crystal  space group  system  lab value  functional  remark  result
HoRhGe2  Immm  -  -  DFT-r2SCAN  -  ΔE_f -0.9 eV atom⁻¹
Sc2Pt3Pd3  Pmmm  -  -  DFT-r2SCAN  -  ΔE_f -1.0 eV atom⁻¹
Na3BiO3  I-43m  -  -  DFT-r2SCAN  -  net magnetization 0.0 Bohr magnetons per atom
La3Rh2Ag2Si4  Immm  -  -  DFT-r2SCAN  -  bulk modulus 107 GPa
Mg2Pd8Te  Immm  -  -  DFT-r2SCAN  -  electronic DOS at the Fermi energy 0.32 per eV per atom
BaSiAs2  I-42d  -  -  r2SCAN+rVV10 and r2SCAN  -  electron–LO-phonon coupling constant α_e 0.640; binding energy of the electron polaron 14 meV; electron polaron effective mass 0.46 m_0; Fröhlich α (holes) 0.587; binding energy E_pol of a hole polaron 13 meV; polaron-renormalised hole mass 0.41 m_0
erbium orthochromite (ErCrO3)  Pnma  -  -  r2SCAN+U  -  electric field gradient V_zz at Cr 0.89 ×10²¹ V/m²; (V_xx − V_yy)/V_zz at the Cr site 0.46; Cr NQCC (absolute value) 3.24 MHz; highest ν_NQR(Cr) 1.68 MHz
KLiSO4  P63  -  -  DFT-r2SCAN  -  phonon free energy at 50 K 84 meV atom⁻¹; phonon free energy at 100 K 82 meV atom⁻¹; phonon free energy at 200 K 70 meV atom⁻¹; phonon free energy at 298 K 51 meV atom⁻¹; phonon free energy at 600 K -38 meV atom⁻¹; phonon free energy at 1000 K -208 meV atom⁻¹
Ag2CdSnS4  Pc  N on the S site (N_{S}), Wyckoff position 2a (0.86, 0.18, 0.5)  -  DD-RSH-CAM  -  (0/-1) CTL above the VBM 1.13 eV; (0/-1) CTL below the CBM 0.94 eV
elemental selenium (Se)  R-3  under 1.5 GPa  Se (P3221) at ambient pressure: smallest direct gap 1.95 eV (at an unstated temperature)  LC-ωPBE  -  calculated smallest direct gap 7.013 eV
Ca2Au17  R-3m  -  -  DFT-r2SCAN  -  ε″ (interband, 3 eV) 9.4; ε″ (interband, 5 eV) 5.2
tetradecafluoropentacene (C22F14)  P2_1/c  (010) biaxial strain, ε = -1%  -  r2SCAN+rVV10  -  orientationally averaged effective hole mass (harmonic average) 1.808 m_0
Rb2PtI2Cl4  I4/mmm  -  -  r2SCAN+rVV10  -  calculated energy gap 0.8 eV
beta-PbO  Pbcm  -  formation enthalpy -217.3 kJ/mol, or -1.126 eV/atom (massicot, 298 K)  r2SCAN+rVV10  -  ΔE_f -1.3 eV atom⁻¹
CaLa2Cu2O6  I4/mmm  -  -  DFT-HSE06  -  calculated E_g^dir 3.46 eV
BaPbSn2O6  Pmm2  (010) biaxial strain, ε = -3%  -  DFT-r2SCAN  -  calculated smallest direct gap 2.952 eV
Cs2RbZn3H9  R-3m  -  -  DFT-r2SCAN  -  volume per atom 14 Å³/atom
vacancy-ordered double perovskite cesium hexabromoplatinate(IV)  -  electrons as charge carriers  -  r2SCAN with spin–orbit coupling  -  maximum S²σ/τ at 300 K 8.9 ×10¹⁰ W/(m K² s); maximum S²σ/τ at 600 K 22 ×10¹⁰ W/(m K² s); maximum S²σ/τ at 900 K 31 ×10¹⁰ W/(m K² s)
Sr2PtRuO6  C2/m  for T = 300 K  -  DFT-r2SCAN  -  median mean free path (MFP) of heat-conducting phonons 42 nm; median v_g (heat carriers) 3.0 km s⁻¹; median relaxation time τ of the heat carriers 12 ps
(VO)3(AsO4)2·2H2O  P-1  -  -  DFT-HSE06  -  maximum absolute local magnetic moment on V (atomic-sphere integration) 0.77 Bohr magnetons; maximum absolute local magnetic moment on O (atomic-sphere integration) 0.12 Bohr magnetons
Zn2InGa  Cmcm  -  -  DFT-r2SCAN  -  electron occupation of the 4s subshell per gallium atom 1.5; occupied Ga 4s band centre relative to E_F -6.20 eV; electron occupation of the 4p subshell per gallium atom 2.8; occupied Ga 4p band centre relative to E_F -3.47 eV
half-Heusler HoAuSn  -  electrons as charge carriers  -  r2SCAN with spin–orbit coupling  The undoped crystal's own electrons and holes change the coefficient by 10 μV/K or more up to 10²⁰ per cm³ at 300 K, up to 10²⁰ at 600 K and up to 10²⁰ at 900 K, and the second set's often at heavier doping and lower temperature too. Those values hang on the overlap, and on giving electrons and holes the same relaxation time. r2SCAN can close a real gap. In the DFT code and without spin-orbit coupling, HSE06 gives these bands a gap of 0.21 eV  maximum S²σ/τ at 300 K for abs(S) ≥ 100 μV/K 12 ×10¹⁰ W/(m K² s)
Lu2Ti4O11  C2/c  Lu-on-Ti antisite defect (Lu_{Ti}), Wyckoff position 8f (0.03, 0.48, 0.4), at the chemical potential limit most favorable to the defect  -  r2SCAN with HSE06 band edges  further charges may be stable  formation energy (E_F = E_g/2) 1.16 eV
La2IrGa3  Cm  -  -  DFT-r2SCAN  -  volume-normalized absorption cross section of a small nanosphere in water (400–700 nm) 16 μm²/μm³; volume-normalized absorption cross section of a small nanosphere in water (700–1350 nm) 4.9 μm²/μm³